DFT results

compound & symmetry & system & functional & result & measured \\
\hline
B2 HgLu & - & - & PET-OMAD-S (machine-learned potential) & shear modulus (Hill average) 28.50 GPa; Young's modulus (Hill average) 75.92 GPa; elastic constant C11 100.6 GPa; elastic constant C12 62.76 GPa; elastic constant C44 37.53 GPa; Poisson's ratio (Hill average) 0.332 & - \\
SiC & P-6m2, No. 187 & biaxially strained by -0.5% in the (0001) plane & rev-vdW-DF2 & shear modulus (Hill average) 60.58 GPa; Young's modulus (Hill average) 150.8 GPa; elastic constant C11 535.0 GPa; elastic constant C12 186.5 GPa; elastic constant C13 5.08 GPa & unstrained SiC (hexagonal, P63mc): Young's modulus = 400 GPa (single crystal, whisker); unstrained SiC (phase not stated): shear modulus = 192 GPa (ceramic, armour-grade tile, density 3.154 g/cm3, ultrasonic) \\
Zn$_{2}$TlY$_{3}$ & P-3m1, No. 164 & - & PET-OMAD-S (machine-learned potential) & shear modulus (Hill average) 28.18 GPa; Young's modulus (Hill average) 73.24 GPa; highest zone-centre vibration of the computed cell 155.7 cm⁻¹; energy of mixing from YTl and YZn in the Pm-3m structure -1.818 meV/atom; Poisson's ratio (Hill average) 0.299; longitudinal speed of sound in a polycrystal 3.715 km/s & - \\
AgCd2FeTe4 & Cm & - & SevenNet-l3i5 (machine-learned potential) & shear modulus (Hill average) 10.23 GPa; Young's modulus (Hill average) 27.40 GPa & - \\
antifluorite Na$_{2}$S & - & - & GGA-PBEsol & shear modulus (Hill average) 18.31 GPa; Young's modulus (Hill average) 45.58 GPa; elastic constant C11 55.75 GPa; elastic constant C12 16.77 GPa; elastic constant C44 17.56 GPa & C11 = 81.4 GPa (antifluorite), C12 = 33.4 GPa (antifluorite), C44 = 21.3 GPa (antifluorite) \\
Al$_{3}$TaTi$_{2}$ & P4/mmm, No. 123 & - & SevenNet-l3i5 (machine-learned potential) & shear modulus (Hill average) 30.75 GPa; Young's modulus (Hill average) 85.27 GPa; elastic constant C11 176.0 GPa; elastic constant C12 105.3 GPa; elastic constant C13 103.0 GPa; elastic constant C33 154.9 GPa & - \\
C15 Pt$_{2}$La & Fd-3m, No. 227 & - & PET-OMAD-S (machine-learned potential) & shear modulus (Hill average) 56.09 GPa; Young's modulus (Hill average) 149.0 GPa; elastic constant C11 202.7 GPa; elastic constant C12 115.8 GPa; elastic constant C44 66.52 GPa; Poisson's ratio (Hill average) 0.328 & - \\
Ir$_{2}$Sr & Fd-3m, No. 227 & - & PET-OMAD-S (machine-learned potential) & shear modulus (Hill average) 54.41 GPa; Young's modulus (Hill average) 146.3 GPa; elastic constant C11 222.7 GPa; elastic constant C12 123.5 GPa; elastic constant C44 57.88 GPa; Poisson's ratio (Hill average) 0.344 & - \\
Ag$_{2}$SrSi$_{2}$ & I4/mmm, No. 139 & - & PET-OMAD-S (machine-learned potential) & shear modulus (Hill average) 44.44 GPa; Young's modulus (Hill average) 112.0 GPa; elastic constant C11 135.3 GPa; elastic constant C12 28.33 GPa; elastic constant C13 60.85 GPa; elastic constant C33 133.7 GPa & - \\
antifluorite K$_{2}$Se & - & - & GGA-PBEsol & shear modulus (Hill average) 8.83 GPa; Young's modulus (Hill average) 22.77 GPa; elastic constant C11 31.43 GPa; elastic constant C12 11.34 GPa; elastic constant C44 8.10 GPa & - \\
zinc-blende GaSb & F-43m & - & GGA-PBEsol & shear modulus (Hill average) 30.82 GPa; Young's modulus (Hill average) 77.09 GPa; elastic constant C11 80.72 GPa; elastic constant C12 36.94 GPa; elastic constant C44 38.76 GPa; Poisson's ratio (Hill average) 0.251 & shear modulus = 34.2 GPa (isotropic average of measured elastic constants), Young's modulus = 76 GPa (cubic, 298 K), C11 = 88.5 GPa (single crystal, 298 K, adiabatic), C12 = 40.4 GPa (single crystal, 298 K, adiabatic), C44 = 43.2 GPa (cubic), Poisson's ratio = 0.31 (zincblende) \\
rock-salt SrO & Fm-3m, No. 225 & - & rigid-ion Morse (force field) & shear modulus (Hill average) 41.56 GPa; Young's modulus (Hill average) 105.5 GPa; elastic constant C11 171.5 GPa; elastic constant C12 28.42 GPa; elastic constant C44 28.41 GPa; Poisson's ratio (Hill average) 0.269 & shear modulus = 59 GPa (cubic, polycrystal, 293 K), Young's modulus = 146.9 GPa (240 K, Hill average of single-crystal elastic constants), C11 = 172.6 GPa (single crystal, 200 K), C12 = 42.5 GPa (single crystal, 240 K), C44 = 59 GPa (cubic, single crystal, 300 K), Poisson's ratio = 0.21 (cubic, 293 K, polycrystal average from single-crystal data) \\